Q: What does r2SCAN+U give for Ba2Sr6MnTi7O22 [Cmm2]?
A: The electron effective mass along the c axis is 0.51 m0, the electron effective mass along [100] is 1.1 m0 and the electron mass parallel to the b-axis is 1.1 m0.

Q: What does HSE06+D3(BJ) give for hexagonal TiSe2 [P63mc]?
A: The theoretical bandgap energy is 0.00 eV.
Experiment gives TiSe2 (1T, normal state (1x1x1), P-3m1) a band gap of 0.07 eV (300 K, earlier equilibrium experiments).

Q: What does vdW-DF give for a Mg-for-Cu substitution (MgCu) in T′-La2CuO4 [I4/mmm] (1-in-5 replacement)?
A: The mean density of states in a window of roughly ±0.4 eV centred on EF is 0.105 states/eV per atom.

Task: estimate the r2SCAN result for tetragonal Ta4Sb [I4/m].
Answer: minimum Ta–Ta interatomic distance 2.84 Å and shortest Ta–Sb bond length 2.95 Å

Task: estimate the r2SCAN result for cubic TiMoCr4 [F-43m].
Answer: incompressibility 244 GPa

Q: What does PBEsol give for YSc5N6 [P-3m1]?
A: The theoretical bandgap energy is 0.00 eV.

Q: What does r2SCAN give for monoclinic ZnTiNb2O8 [P2] (at a temperature of 300 K)?
A: The 50% thermal conductivity accumulation frequency is 69 cm-1 and the 90% thermal conductivity accumulation frequency is 253 cm-1.

Q: What does PBEsol give for trigonal Pt3CuAl2 [P3m1]?
A: The cell volume per atom is 14.5 Å³ per atom.

Q: What does r2SCAN+U+rVV10 give for monoclinic NiCo2O6 [C2/m]?
A: The C11 is 111 GPa, the C12 is 60.3 GPa, the C13 is 102 GPa, the C22 is 364 GPa, the C23 is 58.4 GPa and the C33 is 143 GPa.

Q: What does r2SCAN+rVV10 give for tetragonal NdTeCl [P4/nmm] (at a temperature of 300 K)?
A: The phonon thermal conductivity along the a axis is 4.8 W/(m K), the κL,b is 4.8 W/(m K) and the lattice thermal conductivity along the c axis is 3.6 W/(m K).

Q: What does PET-OMat-S (machine-learned potential) give for tetragonal SrZn2GaSi [I4mm]?
A: The isotropic shear modulus μ (Hill approximation) is 41.03 GPa, the aggregate Young's modulus Y (VRH) is 98.63 GPa, the elastic stiffness c11 is 105.3 GPa, the elastic stiffness c12 is 20.81 GPa, the elastic stiffness c13 is 33.49 GPa and the elastic stiffness c33 is 111.6 GPa.

Q: What does r2SCAN give for hexagonal Y3RuGa3Sn2 [P-62m]?
A: The spectral reflectance R(λ) at 450 nm is 55 %, the spectral reflectance R(λ) at 550 nm is 49 %, the spectral reflectance R(λ) at 633 nm is 46 % and the spectral reflectance R(λ) at 650 nm is 46 %.